Calculated properties

Calculations on the (111) surface plane of cubic Sc$_2$OsPt (Fm-3m) with DFT (r2SCAN) yield a surface energy of 2.1 J/m². With DFT (r2SCAN), we obtain for trigonal LaYNi$_2$P$_2$ (P-3m1) a mean Bader charge (La) of 1.51 e, a mean Bader charge (Y) of 1.79 e, a mean Bader charge (Ni) of -0.38 e and a mean Bader charge (P) of -1.26 e. Calculations on triclinic TiSnWO$_7$ (P-1) with DFT (r2SCAN) yield a density of 6.65 g/cm³, an energy above competing phases of 22 meV/atom and a cohesive energy of 6.04 eV/atom. With DFT (r2SCAN), we obtain for Nb12O29 (C2/m) (remark: has imaginary modes; without LO-TO splitting) a highest zone-center phonon of 956 cm⁻¹. Experiment gives Nb12O29 (C2/m) a highest zone-centre phonon of 985 cm⁻¹ (powder, 295 K, Raman). Calculations on triclinic C$_{10}$H$_{13}$CuN$_3$O$_6$ (P-1) with r2SCAN+rVV10 yield an electrons per atom (filled shells, C 2p) of 2.6, a band centre from the valence band top (filled shells, C 2p) of -5.50 eV, an electrons per atom (filled shells, O 2p) of 4.7 and a band centre from the valence band top (filled shells, O 2p) of -4.03 eV. With DFT-PBEsol, we obtain for tetragonal ScHfCoZn (P4mm) a density of states within about 0.4 eV of the Fermi level of 0.763 states/eV per atom and a spin polarisation near the Fermi level of -3.71 %. With r2SCAN+rVV10, we obtain for the 121Sb nuclear gamma resonance (NGR) spectrum of monoclinic SbP$_2$ (C2/m) an isomer shift against InSb (Sb) of -3.11 mm/s, a quadrupole coupling (Sb) of 5.52 mm/s, a field gradient Vzz (Sb) of -12.6 ×10²¹ V/m² and a field gradient's asymmetry (Sb) of 0.03. With r2SCAN+U, we obtain for triclinic Cu$_7$V$_6$O$_{19}$ (P-1) a magnetic moment of 0.0 μB per atom.